Calculated properties

hexagonal YAuGe in P-62m was studied in DFT-r2SCAN, where its average volume per atom equals 20.4 A^3/atom. In the lab, YAuGe (P63mc) shows a volume of 20.52 Å³/atom (diffraction).
cubic Rb2LiSbBr6 in Fm-3m was studied in r²SCAN+rVV10, where its average volume per atom equals 32.3 A^3/atom.
Within DFT-r2SCAN, triclinic Cu2RuWO6 in P-1 is found to have an average volume per atom of 10.9 A^3/atom.
Within r²SCAN+U, Pb3Mn3(TeO6)(PO4)2 in P321 is found to have an average volume per atom of 14.7 A^3/atom.
Mg2CoSn in P63/mmc was studied in DFT-r2SCAN, where its average volume per atom equals 18.0 A^3/atom.
monoclinic La7NiPt4 in Cm was studied in DFT-r2SCAN, where its average volume per atom equals 29.1 A^3/atom.
Within DFT-r2SCAN, monoclinic TaO(AsO4) in C2/c is found to have an average volume per atom of 13.6 A^3/atom.
hexagonal Mg3Pd2AuGa3 in P-62m was studied in AM05, where its average volume per atom equals 16.6 A^3/atom.
sulvanite Cu3VS4 in P-43m was studied in rVV10, where its average volume per atom equals 19.9 A^3/atom. Experiment gives it a volume of 19.59 Å³/atom (diffraction).
Zr2Se3S3 in Pm was studied in r²SCAN+rVV10, where its average volume per atom equals 22.4 A^3/atom.
HfZrTi4 in Immm was studied in DFT-PBEsol, where its average volume per atom equals 18.5 A^3/atom.
Ti8Rh in I4/mmm was studied in MACE-MPA-0 (machine-learned potential), where its average volume per atom equals 16.4 A^3/atom.
orthorhombic NdIrGeSi in Cmcm was studied in DFT-r2SCAN, where its average volume per atom equals 19.4 A^3/atom.
Within r²SCAN+rVV10, tetragonal Rb4TlBr5 in I4/m is found to have an average volume per atom of 39.2 A^3/atom.
CuF3 in C2/m was studied in rev-vdW-DF2, where its average volume per atom equals 12.4 A^3/atom.
Within DFT-r2SCAN, tetragonal Ba2PtSiO6 in P41 is found to have an average volume per atom of 18.4 A^3/atom.